{"compound": "Ti2VN3", "space_group": "I4/mmm", "method": "DFT (r2SCAN)", "net magnetic moment [μB/atom]": 0.00}
{"compound": "Ga2Ni4Lu", "space_group": "P42/mnm", "method": "DFT (r2SCAN)", "density [g/cm³]": 9.57, "energy above competing phases [meV/atom]": 63, "cohesive energy [eV/atom]": 4.53, "states at Fermi level [per eV per atom]": 0.52}
{"compound": "V2O5", "space_group": "C2221", "method": "DFT (r2SCAN)", "density [g/cm³]": 4.35, "energy above competing phases [meV/atom]": 127, "cohesive energy [eV/atom]": 5.71, "experiment": "V2O5 (Pmmn): cohesive energy = 5.56 eV per atom; V2O5 (rhombic, Pmmn): density = 3.357 g/cm³ (291 K)"}
{"compound": "TiLi2O3", "space_group": "Immm", "method": "DFT (r2SCAN)", "shear modulus [GPa]": 98.5, "Young's modulus [GPa]": 238}
{"compound": "Zr2HSe", "space_group": "P3m1", "system": "face: (0 0 1)", "method": "a learned potential, on slabs that it relaxed and DFT didn't", "mean surface energy of the equilibrium shape, from slabs that a learned potential relaxed and DFT didn't [J/m²]": 1.06, "share of the equilibrium shape on its main form of face, from slabs that a learned potential relaxed and DFT didn't [%]": 87, "flatness of the equilibrium shape, from slabs that a learned potential relaxed and DFT didn't": 1, "elongation of the equilibrium shape, from slabs that a learned potential relaxed and DFT didn't": 1.1, "sphericity of the equilibrium shape, from slabs that a learned potential relaxed and DFT didn't": 0.85, "share of the equilibrium shape on {001}, from slabs that a learned potential relaxed and DFT didn't [%]": 11}
{"compound": "rock-salt SnAs", "space_group": "Fm-3m", "method": "DFT (PBEsol)", "elastic constant C11 [GPa]": 166.6}
{"compound": "Co3Al4", "space_group": "C2/m", "system": "(001) surface, 4.5 Å film", "method": "DFT (PBEsol)", "work function [eV]": 4.27}
{"compound": "InScN2", "space_group": "R3m", "system": "ε_[11-20] = +0.75%, uniaxial", "method": "DFT (PBEsol)", "shear modulus (Hill average) [GPa]": 46.01, "Young's modulus (Hill average) [GPa]": 124.4, "energy relative to the unstrained cell [meV/atom]": 0.329, "uniaxial stress, positive in tension [GPa]": 1.044, "Poisson's ratio (Hill average)": 0.352}
{"compound": "Hg2AlBr4", "space_group": "P-1", "method": "r²SCAN+rVV10", "volume [Å³/atom]": 30.5}
{"compound": "NiAl", "space_group": "R-3m", "method": "DFT (PBEsol)", "volume [Å³/atom]": 12.2, "experiment": "NiAl (Pm-3m): volume = 11.96 Å³/atom (diffraction)"}
{"compound": "Cu", "space_group": "Fm-3m", "system": "-1.6% equibiaxial strain in (001)", "method": "DFT (PBE)", "resistivity times mean free path, ρλ (in the basal plane) [10⁻¹⁶ Ω m²]": 6.757, "resistivity times mean free path, ρλ (along c) [10⁻¹⁶ Ω m²]": 6.623, "energy relative to the unstrained cell [meV/atom]": 2.276, "mean in-plane stress, positive in tension [GPa]": -2.213}
{"compound": "hexagonal 4H-SiC with Al at a doping level of 10^19.55 cm⁻³ (growth conditions: 1700 °C, anion share 1)", "method": "HSE06 defect energies in mass action", "log10 of the holes per cm³": 18.36, "log10 of the compensating charge per cm³": 15.82, "supersaturation [eV]": -0.0674}
{"compound": "Nb2CaSr3O9", "space_group": "P-3c1", "method": "an optimally tuned hybrid (PBE-based)", "tuned share of exact exchange at short range [%]": 24.0, "spread of the Wannier function that it's tuned on [Å²]": 1.27}
{"compound": "Be4TeS3", "space_group": "P-43m", "method": "rSCAN", "energy of mixing from BeTe and BeS in the F-43m structure [meV/atom]": 91.79}
{"compound": "NbTaC", "space_group": "P3m1", "method": "PET-OMAD-S (machine-learned potential)", "bulk modulus [GPa]": 210}
{"compound": "FeCsCl4", "space_group": "Cmcm", "method": "r²SCAN+U+rVV10", "volume [Å³/atom]": 29.8, "experiment": "FeCsCl4 (Pnma): volume = 32.85 Å³/atom (diffraction)"}
{"compound": "Mn6K5Sb4As2", "space_group": "I4/mmm", "method": "DFT (PBE)", "density [g/cm³]": 4.24, "energy above competing phases [meV/atom]": 72, "cohesive energy [eV/atom]": 2.86, "states at Fermi level [per eV per atom]": 0.17}
{"compound": "MgCaPoTe", "space_group": "I212121", "method": "HSEsol", "calculated least direct gap [eV]": 2.87, "density [g/cm³]": 4.23, "energy above competing phases [meV/atom]": 168}
{"compound": "wurtzite AlN", "space_group": "P63mc", "method": "DFT-LDA", "calculated band gap [eV]": 4.20, "experiment": "band gap = 6.1 eV"}
{"compound": "Na2AgBi2", "space_group": "Amm2", "method": "DFT (r2SCAN)", "density [g/cm³]": 7.19, "energy above competing phases [meV/atom]": 53, "cohesive energy [eV/atom]": 2.17, "states at Fermi level [per eV per atom]": 0.31}
{"compound": "AlTlCs2F6", "space_group": "Fm-3m", "method": "DFT (r2SCAN)", "net magnetic moment [μB/atom]": 0.00}
{"compound": "TiF2", "space_group": "Fm-3m", "method": "hybrid DFT (HSE06)", "calculated band gap [eV]": 2.78}
{"compound": "HfSi2CGe2", "space_group": "P3m1", "method": "PET-MAD-S 1.6 (machine-learned potential)", "formation energy [eV/atom]": 0.23}
{"compound": "AlW4Nb2Ta", "space_group": "P4/mmm", "system": "+1.2% equibiaxial strain in (110)", "method": "SCAN", "density of states within about 0.2 eV of the Fermi level [states/eV per atom]": 0.830}
{"compound": "CrInCu2S4", "space_group": "Cm", "method": "DFT (r2SCAN)", "depth of the polar well [meV per atom]": 33.5}
{"compound": "rocksalt SrS", "system": "+1% strain along [001], no Poisson relaxation", "method": "DFT (PBE)", "remark": "doubtful", "mean electron effective mass [m_e]": 0.40}
{"compound": "ScPd4PtH4", "space_group": "Cmmm", "method": "DFT (PBEsol)", "formation energy [eV/atom]": -0.47}
{"compound": "PtBr2", "space_group": "C2/m", "method": "rev-vdW-DF2", "calculated band gap [eV]": 0.52}
{"compound": "Os3GaSiP", "space_group": "P212121", "method": "r²SCAN with spin-orbit coupling", "spin splitting at the valence edge in r2SCAN [meV]": 316, "spin splitting at the conduction edge in r2SCAN [meV]": 138, "Rashba coefficient of the conduction edge in r2SCAN [eV Å]": 0.85, "share of the conduction edge's spins on one axis in r2SCAN [%]": 100, "overall share of the conduction edge's spins on one axis in r2SCAN [%]": 100}
{"compound": "Mg3CaO4", "space_group": "Pm-3m", "method": "PBE+D3", "formation energy [eV/atom]": -2.66}
{"compound": "AlGaScN3", "space_group": "P3m1", "method": "PET-MAD-S 1.6 (machine-learned potential)", "elastic constant C44 [GPa]": 124.1, "Poisson's ratio (Hill average)": 0.241, "longitudinal speed of sound in a polycrystal [km/s]": 9.078, "transverse speed of sound in a polycrystal [km/s]": 5.301, "elastic Debye temperature [K]": 822.9}
{"compound": "Hg2AgTe2I", "space_group": "Imm2", "method": "HSE06+D3", "calculated band gap [eV]": 0.91}